Computed values

r²SCAN gives Pt4Pd4Rh in No. 139 a product of resistivity and electron mean free path along the least favourable axis of 6.84 ×10⁻¹⁶ Ω m² and a current spin polarization of 5 %.
r²SCAN gives HfBa4O6 in No. 167 an electron effective mass of 3.30 mₑ.
r²SCAN gives amorphous Be0.5Ta0.5O1.5N0.17 on GaN (remark: a learned potential made the glass) a gate insulator density ρ_ins of 6.126 g/cm^3 and an insulator ε∞ of 3.926.
r²SCAN predicts that full-Heusler SnMnNi2 has a local magnetic moment on Ni of 0.29 μB and a local magnetic moment on Mn of 3.84 μB.
HSE06 predicts that Ag4NaBr5 in No. 139 (-0.8% biaxial strain in the (001) plane) has a lowest Γ-point phonon frequency excluding acoustic modes (imaginary reported as negative) of 21.96 cm-1.
r²SCAN gives Al2EuSi2O8 in No. 165 an electron effective mass of 0.47 mₑ.
r2SCAN with HSE06 band edges predicts that HfSiO4 covered by crystalline NbScC2, with 4.5 O/nm² at the interface (remark: a learned potential made the glass; doubtful) has a φBp of 4.65 eV.
r²SCAN gives Sn-119 Moessbauer spectrometry of SnPdTi2 in No. 123 a Sn Mössbauer shift δ (w.r.t. CaSnO3 or SnO2) of 1.54 mm/s, a quadrupole splitting ΔEQ of Sn of 0.91 mm/s, an electric field gradient (EFG) Vzz at tin nuclei of -11.0 ×10²¹ V/m² and a tin electric field gradient (EFG) asymmetry parameter of 0.00.
r²SCAN gives Zr2Ga3 in Fdd2 an enthalpy of formation of -0.69 eV per atom.
r²SCAN gives Pd5Zn4In in P4/mmm a product of resistivity and electron mean free path along the least favourable axis of 14.6 ×10⁻¹⁶ Ω m².
r²SCAN predicts that Ti5Si4 in No. 92 has an enthalpy of formation of -0.82 eV per atom. As measured, it has a formation enthalpy of -707 kJ/mol (direct reaction calorimetry).
r²SCAN predicts that RhNiY2 in No. 225 has a nearest-neighbour Y–Ni distance of 2.94 Å and a nearest-neighbour Y–Rh distance of 2.94 Å.
r2SCAN+rVV10 gives PaCeSe3 in No. 62 a volume of 26.2 Å^3/atom.
r²SCAN predicts that SnPdGdLi in No. 216 has a per-atom electron population of the occupied Sn(5s) states of 1.3, a VBM-referenced center of mass of the occupied Sn 5s partial DOS of -7.78 eV, a per-atom electron population of the occupied Sn(5p) states of 3.2 and a VBM-referenced center of mass of the occupied Sn 5p partial DOS of -2.48 eV.
r2SCAN+rVV10 predicts that InCa2NaCl8 in No. 10 has a Ca quadrupolar coupling magnitude of 0.961 MHz, a highest NQR transition frequency for Ca of 0.184 MHz, an electric field gradient (EFG) Vzz at indium nuclei of 6.29 ×10²¹ V/m², an indium electric field gradient (EFG) asymmetry parameter of 0.22, an In quadrupolar coupling magnitude of 117 MHz and a highest NQR transition frequency for In of 19.5 MHz.
r²SCAN predicts that BaPdIn2 in Cmcm has a ħω_p (intraband, unscreened) of 3.88 eV, a lowest unscreened intraband plasma energy over electric-field directions of 3.68 eV, a lowest plasmon energy of 10.15 eV, a negative of the ratio of the real to the imaginary part of the permittivity at 633 nm of 0.22, a solar-weighted absorptance of an optically thick sample of 41 % and a daylight transmittance of a 10 nm film of 33 %.
r²SCAN gives CoReTb (0 0 1) in No. 74 a WF of 3.38 eV.
HSE06 predicts that Ag4TeO4S in P213 (at 20 GPa) has a calculated minimum direct energy gap of 2.362 eV.
r2SCAN+U and HSE06 gives Mn2Na3SbO6 in No. 12 a static k value of 10.2.
r2SCAN+rVV10 gives Tl4TiSe4 in P21/c a ΔE(VB1–VB2) of 0.00 eV.
LDA predicts that Be3Mn4Si3O12S in P-43n has a m_spin(Mn) of 3.76 μB.
r²SCAN gives Nd2Pr3N4 in No. 164 a crystallographic density Dx of 7.08 g/cm^3 and an E_compound − E_competing phases of 3 meV atom⁻¹.
r2SCANh predicts that SrGa2S4 (strontium gallium sulfide) in No. 70 has an enthalpy of formation of -1.41 eV per atom.
HSE06 gives SrAu2S4O16 in No. 15 a calculated smallest valence-to-conduction band separation at the same k-point of 3.56 eV, a calculated band gap with SOC of 3.58 eV and a calculated direct band gap with SOC of 3.63 eV.
r2SCAN+rVV10 gives BiAuNa2 (1 1 0) in No. 63 (top layer a half layer of Na, then Bi) a mean in-plane tensile surface stress of 0.0 N/m.
r2SCAN with HSE06 band edges predicts that S vacancy in Zn4Se3S in R3m (in the growth that favours it most) (remark: further charges may be stable) has a defect formation energy with EF halfway between the VBM and CBM of 1.95 eV.
r2SCAN+rVV10 predicts that Ga2CaBa2As4 in No. 12 (at 300 K) has a median heat-carrier speed in the most thermally conductive direction of 1.4 km/s and a median relaxation time of heat-carrying phonons along the highest-κ direction of 8.0 ps.
r²SCAN gives V (vanadium metal) in No. 227 an unscreened plasma frequency of 3.00 eV, an rms electron group velocity at EF of 1.61 ×10⁵ m/s and an interconnect figure of merit ρλ of 12.0 ×10⁻¹⁶ Ω m². Experiment gives V (Im-3m) a plasma energy of 5.2 eV.
r2SCAN+rVV10 shifted to the HSE06 gap predicts that InCdTl2Cl5 in No. 71 has an absorption threshold for vertical transitions at α = 1 μm⁻¹ of 4.20 eV, a calculated offset of the absorption onset above the band gap of 0.28 eV, an absorption threshold for vertical transitions at α = 10 μm⁻¹ of 4.55 eV, an α_dir(589 nm) of 0.00 per μm and an ideal solar cell efficiency for a 0.5 μm thick absorber with direct absorption only of 0.0 %.
HSE06 predicts that InAgF6 in No. 148 has a calculated smallest valence-to-conduction band separation at the same k-point of 2.88 eV.
HSE06 + SOC gives Re4Si7 in No. 8 a ratio of electrical conductivity to relaxation time along the highest-conductivity axis at 300 K without doping of 0.017 ×10¹⁸ per Ω m s, a ratio of electrical conductivity to relaxation time along the highest-conductivity axis at 600 K without doping of 0.54 ×10¹⁸ per Ω m s, a ratio of electrical conductivity to relaxation time along the highest-conductivity axis at 900 K without doping of 2.0 ×10¹⁸ per Ω m s, a σ2/τ (undoped, 300 K) of 0.011 ×10¹⁸ per Ω m s, a σ2/τ (undoped, 600 K) of 0.42 ×10¹⁸ per Ω m s and a σ2/τ (undoped, 900 K) of 1.9 ×10¹⁸ per Ω m s.
MACE-MPA-0 (machine-learned potential) gives ZnPtV6 in No. 200 a lowest Γ-point phonon frequency excluding acoustic modes (imaginary reported as negative) of 78.40 cm-1.